{"formula": "Ag2 Hf1 Rb2 S4", "sg": "C222, No. 21", "xc": "MACE-MPA-0 (machine-learned potential)", "softest optical mode frequency at q = 0 (negative if unstable) [1/cm]": 24.78}
{"formula": "Al1 Cu1", "sg": "Cmcm, No. 63", "xc": "DFT (r2SCAN)", "computed energy gap [eV]": 0.00, "experimental value": "Al1 Cu1 (C2/m): band gap = 0 eV (metallic, no gap)"}
{"formula": "amorphous Zn63Ga22Si15 oxide", "xc": "r2SCAN with HSE06's shift", "remark": "a learned potential made the glass", "refractive index at 633 nm": 1.866}
{"formula": "VMnAlC", "sg": "P-3m1", "xc": "DFT (r2SCAN)", "ε″ (interband, 0.5 eV)": 33, "ε″ (interband, 0.75 eV)": 28, "ε″ (interband, 1 eV)": 25, "ε″ (interband, 1.25 eV)": 26, "ε″ (interband, 1.5 eV)": 21, "ε″ (interband, 2 eV)": 20}
{"formula": "3C-SiC", "case": "Re_Si, defect formation energy minimized over growth conditions", "xc": "r2SCAN with HSE06 band edges", "energy of formation for net charge +1 with the electron chemical potential at the VBM [eV]": 2.42, "energy of formation for net charge 0 with the electron chemical potential at the VBM [eV]": 4.65, "energy of formation for net charge -1 with the electron chemical potential at the VBM [eV]": 7.41}
{"formula": "Cr1 Mg3 N4", "sg": "Pmn21, No. 31", "xc": "DFT (r2SCAN)", "effective electron mass in the a direction [m_0]": 2.3, "electron effective mass along the c axis [m_0]": 2.3, "electron m* (∥ b) [m_0]": 13}
{"formula": "cubic perovskite SrTcO3", "xc": "DFT (r2SCAN)", "Néel point [K]": 913, "mean-field ordering temperature [K]": 1220, "Weiss temperature θW [K]": -1100, "energy width of the spin-wave spectrum [meV]": 256, "maximum spin-wave velocity [km s⁻¹]": 89, "experimental value": "Néel temperature = 1023 K"}
{"formula": "Ag2 Cd1 S3 Si1 Te1", "sg": "Cm, No. 8", "case": "C_S", "xc": "r2SCAN, against HSE06's band edges", "acceptor charge transition level referenced to the VBM [eV]": 0.79, "ionisation energy of the defect's deepest level with respect to the closer band edge [eV]": 0.70, "defect emission peak energy [eV]": 0.62, "classical capture barrier height in the configuration coordinate diagram [eV]": 0.55}